First-principles data

We ran r2SCAN with HSE06 band edges on a substitutional Cl impurity at the O site (ClO) in α-LaB3O6 (site 8f at 0.2 0.42 0.5, in the growth that favours it most) and found that its formation energy in the +1 charge state with the Fermi level at the valence band maximum is -1.62 eV, its formation energy in the 0 charge state with the Fermi level at the valence band maximum is 3.91 eV and its formation energy in the -1 charge state with the Fermi level at the valence band maximum is 8.18 eV.

We ran HSE06 on Na3WO3F3 [R3, no. 146] and found that its calculated band gap E_g is 6.2 eV.

When n-type carriers in NaScCl4 [Pbcn, no. 60] is calculated with HSE06 + spin-orbit coupling (remark: The electrons are so heavy that they may hop rather than move in bands, which the calculation assumes), the largest ratio of power factor to scattering time at 300 K is 10 ×10¹⁰ W/(m K² s), the largest ratio of power factor to scattering time at 600 K is 9.8 ×10¹⁰ W/(m K² s) and the largest ratio of power factor to scattering time at 900 K is 8.6 ×10¹⁰ W/(m K² s).

We ran r2SCAN on fluorite-type PtGa2 [Fm-3m] and found that its density ρ is 10.62 g cm⁻³, its energy above the lowest-energy combination of other phases is -44 meV/atom, its cohesive energy per atom is 4.41 eV per atom and its N(E_F) is 0.36 per eV per atom.

We ran r2SCAN on PbSn2Cd2Te5 [I4mm] and found that its electronic DOS in a window of about ±0.2 eV centered on the Fermi energy is 0.118 states/eV per atom.

We ran vdW-DF3-opt1 on ScAuS2 [R-3m, no. 166] and found that its hole effective mass m_h* harmonically averaged over directions is 0.396 m0.

When Mg2Pt8Sb [P4/mmm, no. 123] is calculated with r2SCAN, the Pt 5d partial density of states at the Fermi level per eV per Pt atom is 0.78, the Sb 5s partial density of states at the Fermi level per eV per Sb atom is 0.033 and the Sb 5p partial density of states at the Fermi level per eV per Sb atom is 0.29.

We ran PBE0 on the N–F complex (NO–FO) in hafnon (HfSiO4) (remark: F_O–N_O(+5) may not be converged; the host may rearrange around F_O–N_O(+5)) and found that its (+5/+3) transition level above the valence band is 0.86 eV.

We ran PBEsol on CaCu4In [F-43m] (-0.75% uniaxial strain along [001]) and found that its lowest q = 0 optical phonon frequency ν_opt (minus sign if imaginary) is 106.9 cm-1.

When Ga4AlSb5 [Imm2] is calculated with r2SCAN, the lowest q = 0 optical phonon frequency ν_opt (minus sign if imaginary) is 49.98 cm-1.

We ran r2SCAN on anglesite (PbSO4) [Pnma] and found that its formation energy relative to the convex hull is 0.0 meV/atom, its cohesive energy per atom is 4.44 eV per atom, its density ρ is 6.30 g cm⁻³ and its heat of formation with spin-orbit effects included is -1.522 eV per atom. Experimentally, it has a cohesive energy of 2390.4 kJ/mol (standard enthalpy of atomisation at 298 K), a density of 6.38 g/cm³ (anglesite) and a formation enthalpy of -919.94 kJ/mol (anglesite, 298 K).

We ran r2SCAN+U+rVV10 on RbTl2CrCl6 [P21/c, no. 14] and found that its occupied Cr 3d band center relative to the valence band maximum is -2.32 eV, its number of electrons in occupied 3p states per Cl atom is 5.5 and its occupied Cl 3p band center relative to the valence band maximum is -1.98 eV.

When U3O8 [P-31m] (+1.8% shear strain between [1-100] and [11-20]) is calculated with PBEsol, the nearest-neighbor distance averaged over all atoms is 2.116 Å, the minimum first-shell coordination distance d_min of O is 2.065 Å and the longest O–neighbour distance in the first coordination sphere is 2.665 Å.

We ran r2SCAN on Sr2AgWO6 [C2/m] and found that its bulk modulus divided by modulus of rigidity is 3.05, its longitudinal sound velocity v_L is 4.87 km/s, its shear sound velocity is 2.32 km/s, its mean acoustic wave velocity is 2.61 km/s, its Debye characteristic temperature is 324 K and its theoretical minimum κ_L is 0.92 W/m-K.

We ran a model fitted to full electron-phonon transport (PBEsol, on bands fitted to HSE06's, with spin-orbit coupling) on AgZn2GaSe4 [I-42m] and found that its p-type PF_max (averaged over directions, model fitted to full electron-phonon matrix elements) is 11 μW/(cm K²).

When CuTi2Se4 [Fd-3m, no. 227] is calculated with r2SCAN, the unscreened plasma energy of the conduction electrons is 1.94 eV, the lowest volume plasmon energy E_p is 19.18 eV, the fraction of incident sunlight absorbed by an opaque specimen is 63 %, the daylight transmittance of a 10 nm film is 37 % and the absorptive part ε_2 of the interband dielectric function averaged from 800 to 2500 nm is 10.

When Zr4BN [Imma, no. 74] is calculated with r2SCAN, the EPC constant λ is 0.20, the relative contribution of the three lowest phonon branches to λ is 15 %, the superconducting transition temperature is 0.00 K, the T_c^aniso is 0.00 K, the phonon-enhanced Sommerfeld coefficient is 5.8 mJ/(K² mol of formula units) and the total DOS at the Fermi level (both spins) is 0.34 per eV per atom.

When C9H12ClN3O4 [P-1, no. 2] is calculated with r2SCAN+rVV10, the electron effective mass is 6.00 m0.

We ran r2SCAN on MnFe [P4/mmm, no. 123] and found that its μ_Fe is 2.72 Bohr magnetons.

We ran PBE0-1/3 on a substitutional vanadium impurity at the Pb site in rock-salt PbSe (1 in 16) and found that its calculated maximum gap around the Fermi energy is 1.552 eV, its calculated highest occupied to lowest unoccupied eigenvalue gap is 1.552 eV, its net spin magnetic moment per cell is 3 Bohr magnetons and its largest local spin magnetic moment μ_spin is 2.801 Bohr magnetons. Measurements on undoped PbSe (NaCl type, Fm-3m) find a band gap of 0.26 eV (at L).

When CaMgGeO4 [Pnma, no. 62] is calculated with r2SCAN, the Ca root mean square displacement (1D RMSD) at 298 K is 0.077 Å, the Mg root mean square displacement (1D RMSD) at 298 K is 0.079 Å, the Ge root mean square displacement (1D RMSD) at 298 K is 0.068 Å and the O root mean square displacement (1D RMSD) at 298 K is 0.081 Å.

When BiSeI [Pnma, no. 62] (on the r2SCAN+rVV10 structure) is calculated with B3LYP (remark: it relaxed far from the starting structure), the calculated band gap E_g is 2.5 eV. Experimentally, it has an optical gap of 1.32 eV (light polarised E perpendicular to c).

We ran r2SCAN+rVV10 on ordered Cs0.5Li0.5CuI2 [I222, no. 23] and found that its minimum Cu–I interatomic distance is 2.44 Å, its minimum Li–I interatomic distance is 2.77 Å and its minimum Cs–I interatomic distance is 3.82 Å.

We ran r2SCAN on V2SnPtS8 [P3m1, no. 156] and found that its largest local spin magnetic moment μ_spin is 1.317 Bohr magnetons.

We ran r2SCAN+rVV10 on amorphous Si0.7Al0.22Zr0.08OxNy (N/(N+O) = 0.44) (remark: a learned potential made the glass; this method failed its lab check; its conductivities tend to be low) and found that its Allen-Feldman thermal conductivity at 100 K is 0.462 W/m-K, its Allen-Feldman thermal conductivity at 150 K is 0.702 W/m-K, its Allen-Feldman thermal conductivity at 200 K is 0.883 W/m-K, its Allen-Feldman thermal conductivity at 250 K is 1.02 W/m-K, its Allen-Feldman thermal conductivity at 400 K is 1.26 W/m-K and its Allen-Feldman thermal conductivity at 500 K is 1.34 W/m-K.

When dolomite (CaMgC2O6) (+1.6% uniaxial strain along [11-20], other dimensions held) is calculated with r2SCAN (remark: without LO-TO splitting), the highest Γ-point phonon frequency is 1445 cm-1. Experiment gives unstrained CaMgC2O6 (R-3) a highest zone-centre phonon of 1441 cm⁻¹ (295 K, Raman).

When Sr2BiZnO5 [Cmc21, no. 36] is calculated with r2SCAN, the calculated E_g^SOC is 0.00 eV.

We ran r2SCAN with HSE06 band edges on a substitutional N impurity at the As site (NAs) in orthorhombic ZnAs (in the growth that favours it most) and found that its formation energy with the Fermi level at midgap is 2.60 eV.

When holes in LiH4IO6·H2O [P-1] is calculated with r2SCAN + spin-orbit coupling, the absolute Seebeck coefficient S(T = 600 K) at doping level N = 1e+18 cm⁻³ is 754 μV K⁻¹, the absolute Seebeck coefficient S(T = 600 K) at doping level N = 1e+19 cm⁻³ is 556 μV K⁻¹, the absolute Seebeck coefficient S(T = 600 K) at doping level N = 1e+20 cm⁻³ is 358 μV K⁻¹ and the absolute Seebeck coefficient S(T = 600 K) at doping level N = 1e+21 cm⁻³ is 164 μV K⁻¹.

When V2Ir9Cu [P4/mmm, no. 123] is calculated with r2SCAN, the N(E_F) with SOC is 0.70 per eV per atom and the spin-orbit-corrected cohesive energy E_coh is 6.21 eV per atom.

We ran r2SCAN+rVV10 on RbAgPdCl6 [P312, no. 149] and found that its Cl-site V_zz is 26.4 ×10²¹ V/m², its (V_xx − V_yy)/V_zz at the Cl site is 0.26, its unsigned quadrupole coupling constant (QCC) of Cl is 52.1 MHz and its frequency of the uppermost Cl NQR line is 26.3 MHz.

We ran r2SCAN on Ir4AgB3 [Pmmm, no. 47] and found that its mean atoms-in-molecules (AIM) charge on Ir is -0.26 e, its mean atoms-in-molecules (AIM) charge on Ag is 0.18 e and its mean atoms-in-molecules (AIM) charge on B is 0.29 e.